r²SCAN gives Co5Ir2 (C2/m) a bulk modulus of 226 GPa.
r²SCAN + SOC predicts that holes in Ba2BiSbO6 (R-3) has a Seebeck coefficient at 600 K (doping 1e+18 per cm³) of 708 μV/K, a Seebeck coefficient at 600 K (doping 1e+19 per cm³) of 509 μV/K, a Seebeck coefficient at 600 K (doping 1e+20 per cm³) of 312 μV/K and a Seebeck coefficient at 600 K (doping 1e+21 per cm³) of 118 μV/K.
As measured, LiZnN (F-43m) has a formation enthalpy of -137 kJ/mol (powder, high-temperature oxide melt drop solution calorimetry). r²SCAN predicts that half-Heusler lithium zinc nitride has a formation energy of -0.39 eV/atom.
r²SCAN gives Ba₂Rh₅Sb₄ (Fmmm, orthorhombic) a resistivity times mean free path along worst axis of 42.3 ×10⁻¹⁶ Ω m².
In the lab, Pt5Al3 (Pbam) shows a formation enthalpy of -704 kJ/mol, or -0.9121 eV/atom (quoted from the de Boer and Pretorius compilations). GGA-PBEsol gives Pt₅Al₃ (Pbam, orthorhombic) a formation energy of -0.92 eV/atom.
r²SCAN+D3(BJ) gives BaNbSbO6 (Cm) a formation energy of -2.50 eV/atom.
r²SCAN gives CuMg2(PO4)2 (P-1) a mean on site force constant (Cu) of 224 N/m, a mean on site force constant (Mg) of 169 N/m, a mean on site force constant (P) of 1014 N/m and a mean on site force constant (O) of 356 N/m.
r²SCAN gives Zr₂As (P-62m, hexagonal) (cell parameters taken from Ti₂As) (remark: doubtful: the average over energy may be far from the value at the Fermi level itself, and can even change the other way) a density of states within about 0.2 eV of the Fermi level of 0.586 states/eV per atom.